Computed values

| Formula | Symmetry | System | Theory | Calculated band gap [eV] | experimental value |
|---|---|---|---|---|---|
| GaAl3N4 | P3m1 | -0.75% uniaxial strain along [0001] | HSE06 | 4.8 | Al0.75Ga0.25N (alloy, wurtzite, P63mc): band gap = 5.25 eV (film, 300 K, deep-UV photoluminescence) |
| hexagonal Sc₄GaN₃ | No. 194 | - | HSE06 | 0.0 | - |
| tetragonal ordered ScHf₀.₅Zr₁.₅Zn₃ | No. 107 | +2% biaxial (001) strain at constant perpendicular cell length | HISS | 0.0 | - |
| Sc6SeS5 | C2/m | - | HSE06 | 0.0 | - |
| rhombohedral KAg₂InCl₆ | No. 146 | - | HSE06 | 3.2 | - |
| Sc3Cu3Zn8 | Immm | - | r2SCAN | 0.0 | - |
| K3AlSb2 | Ibam | - | HSE06 | 1.6 | - |
| Ca2InSnN | P4/mmm | - | HSE06 | 0.0 | - |
| monoclinic Y₂Cu₂Ga | No. 15 | - | HSE06 | 0.0 | - |
| trigonal Ge₄PbC₃ | No. 156 | - | PBEsol | 0.0 | - |
| monoclinic Cs₃Bi₂P₃S₁₂ | No. 14 | - | HSE06 | 2.8 | - |
| tetragonal ordered PtAl₀.₅Ga₀.₅ | No. 123 | - | PBEsol | 0.0 | - |
| tetragonal Sr₄Zr₃O₁₀ | No. 139 | +2% strain along the [110] axis, no transverse cell relaxation | HSE06 | 4.7 | - |
| monoclinic C₇H₆N₂O₈ | No. 5 | - | HSE06 | 3.3 | - |
| cubic Zr₂MoAu | No. 225 | +3% biaxial strain parallel to (001) | HSE06 | 0.0 | - |
| rhombohedral RbK₂Cu₃Sb₂ | No. 166 | - | HSE06 | 1.8 | - |